DFT results

Crystal; Symmetry; System; Functional; Result; lab value
SrAgP; P6₃/mmc; -; r2SCAN meta-GGA; formation energy from the elements -0.89 eV atom⁻¹; -
Rh₈Ag₄Te₅; I4/m; -; r2SCAN meta-GGA; "density 10.29 g/cm³; energy of cohesion 3.97 eV atom⁻¹; density of states at the Fermi energy 0.70 per eV per atom"; -
CrVAs₂O₆; P3̄1c; transition: Néel; r2SCAN+rVV10 fit to orders, mean field; mean-field Néel temperature T_N from energy mapping 625 K; -
CaZn2P2; P-3m1; -; DFT (PBEsol); "lowest optical phonon frequency at Γ (imaginary shown as negative) 92.77 cm-1; orientation-averaged phonon thermal conductivity at 300 K 6.848 W/(m·K); lattice thermal conductivity κ_⊥ (normal to c) at 300 K 7.774 W/(m·K); lattice thermal conductivity κ_L along c at 300 K 4.997 W/(m·K); κ_l,avg (300 K, no isotope scattering) 7.071 W/(m·K)"; thermal conductivity 3.3 W/(m K) (295 K, experimental lattice thermal conductivity)
CaPb₃; Pm3̄m; fixed LaPb₃ cell; DFT (PBEsol); lowest optical phonon frequency at Γ (imaginary shown as negative) 41.19 cm-1; -
Cs₂RbYF₆; Fm3̄m; -; HSE06 hybrid DFT; calculated lowest direct bandgap 8.44 eV; -
Bi₁₂PoO₂₀; I23; -; r2SCAN meta-GGA; formation energy from the elements -1.24 eV atom⁻¹; -
Co₂OF₃; P2₁; -; r2SCAN+U fit to orders; "width of the magnon spectrum from mapping the energies of magnetic orders onto a spin model 103 meV; Weiss temperature θ from a fit to spin-configuration energies -536 K; mean-field Néel temperature T_N from energy mapping 626 K"; -
LiAlH₄ (LAH); Pnc2; -; HSE06 hybrid DFT; calculated lowest direct bandgap 5.35 eV; -
hcp elemental sodium; -; -; SevenNet-0 (machine-learned potential); mean atomic volume 37.5 Å3/atom; volume 37.81 Å³/atom (5 K, diffraction)
KOH·3H2O; Amm2; -; HSE06 hybrid DFT; calculated energy band gap 6.04 eV; -
BaBeSe₂; C2/c; -; DFT (PBE); mean atomic volume 25.9 Å3/atom; -